Calculated properties

With r2SCAN, we obtain for V<sub>4</sub>FePt<sub>5</sub> intermetallic (space group P4/mmm) a V/N of 14.0 Å³/atom.
Calculations on calcium gold zinc silicide (Ca<sub>2</sub>Au<sub>4</sub>ZnSi<sub>3</sub>) (space group P-4m2) with r2SCAN yield a density of electronic states at ε<sub>F</sub> of 0.37 per eV per atom.
With r2SCAN+rVV10, we obtain for RbYZnS3 (space group Cmcm) a mean energy of the filled sulfur 3p states measured from the valence band edge of -1.68 eV.
Calculations on RbH (rubidium hydride) (space group P6<sub>3</sub>/mmc) (using the CsH cell parameters) with PBEsol yield a calculated minimum direct band gap of 2.647 eV. Measurements on unstrained RbH (Fm-3m) find a band gap of 4.91 eV (powder, optical transmission).
With r2SCAN, we obtain for Ca2Ni4SnAs3 (space group P-4m2) an imaginary part of the dielectric constant due to interband transitions at 3 eV of 8.1 and an imaginary part of the dielectric constant due to interband transitions at 5 eV of 7.3.
With r2SCAN+rVV10 with HSE06 band edges, we obtain for P-3m1 TiSe2(0001) on P63/mmc GaS(0001) (remark: this method failed a lab check: a barrier's change between two metals on one substrate) an n-type Schottky barrier height of 1.64 eV and a p-type Schottky barrier height of 0.639 eV.
Calculations on the (10-11) surface of ZrReSi (space group P-62m) with r2SCAN yield a surface formation energy of 2.86 J/m².
With HSE06+SOC, we obtain for p-type conduction in ordered GeTe<sub>0.25</sub>Se<sub>0.75</sub> (space group R3m) a thermopower S with 1e+18 carriers/cm³ at 900 K of -6 uV/K, a thermopower S with 1e+19 carriers/cm³ at 900 K of 89 uV/K, a thermopower S with 1e+20 carriers/cm³ at 900 K of 214 uV/K and a thermopower S with 1e+21 carriers/cm³ at 900 K of 88 uV/K.
With G₀W₀@r2SCAN, we obtain for Ta<sub>5</sub>Si<sub>3</sub>N (space group P6<sub>3</sub>/mcm) a hot-electron lifetime at 2 eV (G0W0) of 8.9 fs, a G0W0 electron inelastic scattering length at 2 eV of 3.2 nm, a G0W0 electron inelastic scattering length at 5 eV of 0.6 nm, a G0W0 quasiparticle lifetime of holes 2 eV below the Fermi level of 10.2 fs and a hot-hole inelastic mean free path λ<sub>h</sub> at 2 eV from one-shot GW of 3.0 nm.
Calculations on Y6AsTe2Se3 (space group C2/m) with r2SCAN+rVV10 yield a R at λ = 450 nm of 17 %, a R at λ = 550 nm of 20 %, a R at λ = 633 nm of 39 % and a R at λ = 650 nm of 44 %.
Calculations on CsOH (space group Pnma) with HSE06 yield a calculated minimum direct band gap of 5.43 eV and a calculated E<sub>g</sub> (with SOC) of 5.42 eV.
With r2SCAN, we obtain for gadolinium gallium oxide (Gd<sub>3</sub>GaO) (space group Pm-3m) a ratio of absorption cross-section to particle volume for a small sphere suspended in water at wavelengths of 400 to 700 nm of 19 μm²/μm³ and a ratio of absorption cross-section to particle volume for a small sphere suspended in water at wavelengths of 700 to 1350 nm of 4.5 μm²/μm³.
With r2SCAN, we obtain for Mn<sub>2</sub>Ru intermetallic (space group Fd-3m) a modulus of the ruthenium nuclear quadrupole coupling e²Qq/h of 16.2 MHz and a Ru NQR frequency ν<sub>NQR</sub> (highest line) of 4.66 MHz.
Calculations on yttrium platinum sulfide (Y<sub>6</sub>PtS<sub>5</sub>) (space group C2/m) with r2SCAN yield an imaginary part of the dielectric constant due to interband transitions at 0.5 eV of 47, an imaginary part of the dielectric constant due to interband transitions at 0.75 eV of 38, an imaginary part of the dielectric constant due to interband transitions at 1 eV of 30, an imaginary part of the dielectric constant due to interband transitions at 1.25 eV of 24, an imaginary part of the dielectric constant due to interband transitions at 1.5 eV of 19 and an imaginary part of the dielectric constant due to interband transitions at 2 eV of 10.
With r2SCAN+rVV10, we obtain for NH4(HF)3F (space group R3c) a root-mean-square displacement of nitrogen along the c axis at 298 K of 0.181 angstrom, an rms displacement of N perpendicular to c at 298 K of 0.172 angstrom, a root-mean-square displacement of hydrogen along the c axis at 298 K of 0.239 angstrom, an rms displacement of H perpendicular to c at 298 K of 0.217 angstrom, a root-mean-square displacement of fluorine along the c axis at 298 K of 0.298 angstrom and an rms displacement of F perpendicular to c at 298 K of 0.188 angstrom.
With PET-OMAD-S (machine-learned potential), we obtain for BeSr<sub>3</sub>N<sub>2</sub>O (space group P4/mmm) a frequency of the lowest Γ-point optical mode (negative values denote imaginary frequencies) of 79.53 cm-1, a mean κ<sub>lat</sub> (T = 300 K) of 4.346 W m⁻¹ K⁻¹, a lattice thermal conductivity perpendicular to the c axis at room temperature of 5.023 W m⁻¹ K⁻¹, a c-axis lattice thermal conductivity at room temperature of 2.992 W m⁻¹ K⁻¹ and a κ<sub>l</sub>,avg (300 K, no isotope scattering) of 4.355 W m⁻¹ K⁻¹.
With r2SCAN, we obtain for ZrRhZn<sub>4</sub> intermetallic (space group F-43m) a Zr 4d electron count per atom (filled states) of 3.6, a centroid of the occupied Zr 4d PDOS (E<sub>F</sub> = 0) of -2.76 eV, a Rh 4d electron count per atom (filled states) of 8.6, a centroid of the occupied Rh 4d PDOS (E<sub>F</sub> = 0) of -2.92 eV, a Zn 3d electron count per atom (filled states) of 9.9 and a centroid of the occupied Zn 3d PDOS (E<sub>F</sub> = 0) of -8.28 eV.
Calculations on the Al<sub>Si</sub>–Si<sub>Hf</sub> center in hafnon (hafnium(IV) silicate) with HSE06 (remark: Al_Si–Si_Hf can rearrange into a lower defect) yield an E<sub>b</sub> (Fermi level in the middle of the gap, positive means attraction) of 0.69 eV, an E<sub>b</sub> (Fermi level at the conduction band minimum, positive means attraction) of -0.27 eV and an E<sub>b</sub> (neutral pair from neutral constituents, positive means attraction) of 1.04 eV.
Calculations on ordered LaZn<sub>2</sub>In<sub>0.5</sub>Ga<sub>1.5</sub> (space group P-4m2) with r2SCAN yield an In 5s electron count per atom (filled states) of 1.2, a centroid of the occupied In 5s PDOS (E<sub>F</sub> = 0) of -5.90 eV, an In 5p electron count per atom (filled states) of 2.5, a centroid of the occupied In 5p PDOS (E<sub>F</sub> = 0) of -3.10 eV, a Ga 4s electron count per atom (filled states) of 1.3 and a centroid of the occupied Ga 4s PDOS (E<sub>F</sub> = 0) of -6.47 eV.
With r2SCAN+rVV10, we obtain for barium magnesium gold antimonide (Ba<sub>2</sub>MgAu<sub>3</sub>Sb<sub>4</sub>) (space group P-4m2) a ratio of absorption cross-section to particle volume for a small sphere suspended in water at wavelengths of 400 to 700 nm of 13 μm²/μm³ and a ratio of absorption cross-section to particle volume for a small sphere suspended in water at wavelengths of 700 to 1350 nm of 8.2 μm²/μm³.
Calculations on lithium lanthanum zinc hydride (LiLaZn<sub>2</sub>H<sub>8</sub>) (space group P-3) with r2SCAN yield a basal-plane hole effective mass of 0.82 m₀ and a m<sub>h</sub>* (∥ c) of 1.0 m₀.
With r2SCAN, we obtain for Sr2MgAu4Ga3 (space group P-4m2) a CIE L* of 86, an a* value of 1, a CIELAB b* of 4 and a C*<sub>ab</sub> of 4.
Calculations on potassium lithium cerium chloride (K<sub>2</sub>LiCeCl<sub>6</sub>) (space group P2<sub>1</sub>/c) with HSE06 yield a largest absolute integrated magnetization in any Ce atomic sphere of 0.98 μ_B.
With r2SCAN, we obtain for GdSeF (space group P4/nmm) a V/N of 18.3 Å³/atom.
With HSE06, we obtain for the Hf<sub>Si</sub>–Va<sub>Si</sub> center in beta-trisilicon tetranitride (space group P6<sub>3</sub>/m) (remark: the host may rearrange around Hf_Si–v_Si(-2); Hf_Si–v_Si(-4) may not be converged; Hf_Si–v_Si can rearrange into a lower defect) an E(−2/−4) - E<sub>VBM</sub> of 2.82 eV and an E<sub>CBM</sub> - E(−2/−4) of 2.96 eV.
Calculations on Sb<sub>2</sub>SiTe<sub>4</sub> (space group R-3m) with r2SCAN with spin-orbit coupling yield an E<sub>inv</sub> (r2SCAN, negative for inverted bands) of -0.33 eV.
With PBEsol, we obtain for titanium niobium carbide (Ti<sub>7</sub>NbC<sub>4</sub>) (space group R3m) (remark: doubtful) a ρ<sub>ab</sub> (phonon-limited, 300 K) of 62.78 μΩ·cm, a ρ<sub>c</sub> (phonon-limited, 300 K) of 78.08 μΩ·cm, an electron-phonon coupling constant λ of 0.398 and an electron MFP at room temperature of 5.973 nm.
With r2SCAN, we obtain for BaAu9Bi2 (space group R-3m) a calculated E<sub>g</sub> (with SOC) of 0.00 eV.
With HSE06, we obtain for Va<sub>Mg</sub> in strontium magnesium silicide (SrMgSi) (space group Pnma) an E(0/−1) - E<sub>VBM</sub> of 0.00 eV, an E<sub>CBM</sub> - E(0/−1) of 0.35 eV, an E(−1/−2) - E<sub>VBM</sub> of 0.03 eV and an E<sub>CBM</sub> - E(−1/−2) of 0.32 eV.
Calculations on lutetium silver gallium sulfide (LuAg<sub>2</sub>GaS<sub>4</sub>) (space group I-4) with PBEsol yield a hole eff. mass (directional harmonic avg.) of 1.976 m₀, an arithmetic mean of the Voigt and Reuss shear moduli of 12.56 GPa, a modulus of elasticity (Hill average) of 35.43 GPa, a single-crystal elastic constant C11 of 74.01 GPa and a single-crystal elastic constant C12 of 59.17 GPa.
Calculations on BaCu<sub>4</sub>Ga<sub>2</sub> intermetallic (space group I4/mcm) with r2SCAN yield a product of resistivity and electron mean free path along the least favourable axis of 17.0 ×10⁻¹⁶ Ω m².
With r2SCAN+rVV10, we obtain for the (100) surface plane of calcium nickel oxide (CaNi<sub>2</sub>O<sub>5</sub>) (space group Pmmn) (7.2 Å thick film) a CBM depth below vacuum of 4.95 eV.